Computed values

r2SCAN meta-GGA run on CaY3Ag4 (space group P4/mmm) finished: absorption of a small sphere in water (400 to 700 nm) = 38 μm²/μm³, absorption of a small sphere in water (700 to 1350 nm) = 6.4 μm²/μm³
HSE06 hybrid DFT run on zincblende GaP (space group F-43m, cubic), vacancy–Mg complex (Vac(P)–Mg(Ga)) (remark: shallow levels aren't counted) finished: highest stable charge = 2 e, lowest stable charge = -3 e
r2SCAN meta-GGA run on hexagonal Ag3Zn (space group P6_3/mmc, hexagonal) finished: absorption of a small sphere in water (400 to 700 nm) = 23 μm²/μm³, absorption of a small sphere in water (700 to 1350 nm) = 0.98 μm²/μm³
r2SCAN+rVV10 with HSE06 band edges run on cubic In3AlAs4 (space group P-43m, cubic), interstitial In (In(i)), in the growth that favours it most (remark: further charges may be stable) finished: formation energy with Fermi level at valence band top (charge +1) = 1.92 eV, formation energy with Fermi level at valence band top (charge 0) = 2.95 eV
r2SCAN+rVV10 run on amorphous HfO2-BaO-Sc2O3 (35.9 mol% BaO and 2.6 mol% Sc2O3, balance HfO2) (remark: a learned potential made the glass) finished: Cahill-Pohl minimum thermal conductivity at 300 K = 0.66 W/(m K), Cahill-Pohl minimum thermal conductivity at high temperature = 0.70 W/(m K), longitudinal speed of sound = 3.88 km/s, transverse speed of sound = 1.98 km/s
r2SCAN meta-GGA run on rhombohedral Lu6RuO12 (space group R-3, rhombohedral) finished: computed band gap = 0.00 eV
DFT-LDA run on tetragonal Ti2Ag2CoCuAl2 (space group P-4m2, tetragonal), on the lattice of Ti2Rh2CoCuAl2 finished: density of states within about 0.2 eV of the Fermi level = 0.553 states/eV per atom
HSE06 hybrid DFT run on triclinic FeSc2SnO6 (space group P1, triclinic) finished: computed least direct gap = 2.67 eV, computed band gap with spin-orbit coupling = 2.67 eV
r2SCAN meta-GGA run on ScPtGe (space group Pnma) finished: plasma energy (a) = 3.5 eV, plasma energy (b) = 4.9 eV, plasma energy (c) = 3.4 eV
r2SCAN meta-GGA run on rhombohedral Al3CrS6 (space group R3, rhombohedral) finished: field gradient Vzz (Cr) = 0.39 ×10²¹ V/m², field gradient's asymmetry (Cr) = 0.01, quadrupole coupling size (Cr) = 1.42 MHz, highest NQR line (Cr) = 0.708 MHz
r2SCAN+rVV10 run on tetragonal Rb2TeCl2F4 (space group I4/mmm, tetragonal) finished: energy above hull = 88 meV/atom, cohesive energy = 3.40 eV/atom, density = 3.15 g/cm³, formation energy with spin-orbit coupling = -2.248 eV/atom
r2SCAN+U run on orthorhombic Zn2Mn3O8 (space group Pmn2_1, orthorhombic) finished: magnetisation = 0.80 T
r2SCAN meta-GGA run on tetragonal RbAgSi2 (space group P4/mmm, tetragonal) finished: computed smallest direct gap = 0.907 eV
B3LYP run on chalcopyrite CdGeAs2 (space group I-42d), on the r2SCAN+rVV10 structure finished: computed band gap = 0.63 eV [experiment: band gap = 0.57 eV]
r2SCAN+rVV10 run on C6H6CuN8O4 (space group P21/c) finished: elastic constant (C11) = 26.0 GPa, elastic constant (C12) = 21.1 GPa, elastic constant (C13) = 18.3 GPa, elastic constant (C22) = 39.8 GPa, elastic constant (C23) = 17.3 GPa, elastic constant (C33) = 29.8 GPa
r2SCAN meta-GGA run on Ni4Ag2Si7 (space group C2/m) finished: unscreened plasma energy of free electrons = 4.02 eV, least unscreened plasma energy over polarisations = 2.52 eV, lowest plasmon = 18.34 eV, sunlight absorbed by an opaque piece = 44 %, daylight through a 10 nm film = 22 %, width of hyperbolic range = 0.23 eV
r2SCAN meta-GGA run on SrCuGa2 (space group Cmcm) finished: bulk modulus = 56 GPa
r2SCAN meta-GGA run on La2Ni2Ga (space group C2/c) finished: plasma frequency = 2.63 eV, rms Fermi velocity = 2.78 ×10⁵ m/s, resistivity times mean free path = 21.2 ×10⁻¹⁶ Ω m², lowest plasma frequency = 2.54 eV, highest plasma frequency = 2.76 eV, resistivity times mean free path along best axis = 19.1 ×10⁻¹⁶ Ω m²
r2SCAN meta-GGA run on tetragonal Mg5AuIn (space group P4/mmm, tetragonal) finished: resistivity times mean free path along worst axis = 18.0 ×10⁻¹⁶ Ω m²
PET-OMat-S (machine-learned potential) run on monoclinic Ag3Al5 (space group Cm, monoclinic) (remark: without LO-TO splitting) finished: top optical phonon = 322 cm⁻¹
r2SCAN meta-GGA run on B20 FeGe (space group P213), (111) surface, ending in Fe over Ge and, on the other side, ending in Ge over 3 Fe finished: mean surface energy = 1.27 J/m², mean tensile surface stress averaged over directions = 1.2 N/m
r2SCAN with HSE06 band edges run on chalcopyrite CuGaS₂, Cu-site Tm (remark: further charges may be stable; 4f levels left out) finished: transition level above valence band (+2/0) = 1.57 eV, transition level below conduction band (+2/0) = 0.58 eV
r2SCAN+U run on orthorhombic SrMnO(BO3) (space group Pnma, orthorhombic) finished: net moment = 0.57 μB per atom
r2SCAN shifted to the HSE06 gap run on orthorhombic Ag2AlF5 (space group Immm, orthorhombic) finished: refractive index at 589 nm (along a) = 1.58, refractive index at 589 nm (along b) = 1.59, refractive index at 589 nm (along c) = 1.66
r2SCAN meta-GGA run on tetragonal Ti2NbZn3 (space group P4/mmm, tetragonal) finished: mean Bader basin volume (Ti) = 12.2 Å³, mean Bader basin volume (Nb) = 16.2 Å³, mean Bader basin volume (Zn) = 17.6 Å³
r2SCAN meta-GGA run on Sc3AsSe2 (space group Immm) finished: mean interband ε2 from 800 to 2500 nm = 6.2
r2SCAN meta-GGA run on Hf2IrCu (space group Fm-3m), 193Ir Mössbauer spectrum finished: isomer shift against Ir metal (Ir) = 2.05 mm/s, quadrupole splitting (Ir) = 0.00 mm/s
r2SCAN+rVV10 run on P-3m1 CaMg2N2(0001) on P63/mmc YSF(0001) finished: work of separation = 0.97 J/m², shortest distance across = 1.94 Å, interface dipole = -2.12 eV
r2SCAN + SOC run on K2PbO3 (space group Cmc21) finished: valence spin splitting = 6 meV, conduction spin splitting = 0.00 meV
PET-OMat-S (machine-learned potential) run on B19 WIr (space group Pmma) finished: lowest optical phonon at the zone centre (negative if imaginary) = 86.26 cm⁻¹
r2SCAN+rVV10 run on 2H-SnS2 (space group P-3m1, trigonal), -1% uniaxial strain along [1-100] finished: computed smallest direct gap = 2.212 eV [experiment: unstrained SnS2 (CdI2 type, P-3m1): smallest direct gap = 2.88 eV (single crystal, forbidden direct transitions, optical absorption)]
r2SCAN meta-GGA run on Ca2NbN3 (space group C2/c) (remark: has imaginary modes; without LO-TO splitting) finished: top optical phonon = 759 cm⁻¹